Computed values

Crystal; Symmetry; System; Theory; Remark; Theoretical E_g [eV]; observed
InKSe2; C2/c; geometry: r2SCAN-rVV10; r2SCAN0; -; 3.48; InKSe2 (C2/c): band gap 2.71 eV (film, UV/visible spectroscopy)
C10H16O5; P21; -; HSE06; -; 5.87; -
SnKF3; Pnma; -; HSE06; -; 4.94; -
IrMgBa3O6; R-3c; -; HSE06; -; 1.46; -
Fe2K6O5; Cm; -; r2SCAN+U; -; 2.24; -
Ru3V2Zr; P4/mmm; -; HSE06; -; 0.00; -
C15H18ClNO4S; P21; -; r2SCAN+rVV10; -; 4.03; -
C5H6Br2N2O2; Pnma; -; HSE06; -; 4.29; -
LaMgNiCd; Cmc21; -; r²SCAN; -; 0.00; -
ErHo2K3Se6; C2/m; -; HSE06; 4f levels left out; 2.73; -
Mn5S8; F-43m; -; r²SCAN; -; 0.00; -
ordered Ge0.625Si0.375; Cm; -; B3LYP+SOC; -; 1.38; -
Al2MnTe4; I-42m; -; r2SCAN+rVV10; -; 1.41; -
ScKSe2; R-3m; -; r2SCAN+D3(BJ)-ATM; -; 1.72; -
BaAu2SiO3Se; P1; -; LDA; -; 0.92; -
Rb3ClBr2; P-3m1; -; HSEsol+SOC; -; 5.34; -
SnGa3MgP5; P1; -; an optimally tuned hybrid with spin-orbit coupling; -; 2.35; -
FeKCs2F6 double perovskite; -; -; HSE06; -; 5.32; -
AgNCO; Cmcm; -; HISS; -; 3.79; optical gap 4.0 eV (optical)
AmFr2O4; I4/mmm; -; HSE06; -; 1.66; -
Ba2MgAsP; Cmc21; -; r2SCAN+rVV10; -; 1.09; -
SnRb2BrI3; Immm; -; PBEsol; -; 0.76; -
TaScO3S; C2/m; -; r2SCAN+rVV10; -; 2.34; -
C4H4CdN6S4; C2/c; -; HSE06; -; 3.63; -
PtNi2Si; I4/mcm; -; r²SCAN; -; 0.00; -
HfTa3O8; Cmmm; -; r2SCAN-L; -; 0.00; -
Sc2FeMnO6; Pmn21; -; r2SCAN+U; -; 1.58; -
NpO2(NO3)2·3H2O; P-1; -; r2SCAN+rVV10; -; 0.86; -
Zn3PbSe3Te; P3m1; at the lattice parameters of CdZn3Se3Te; HISS; -; 1.48; -
MoMg3N4; Pmn21; -; r2SCANh; -; 4.22; -
PtSn2S3Se3; P3m1; +1.2% axial strain in the [0001] direction; rVV10; doubtful: the gap is so narrow that the bands may be crossed or inverted; 0.02; -
cubic UO2; -; -; vdW-DF3-opt2; -; 0.00; band gap 2.1 eV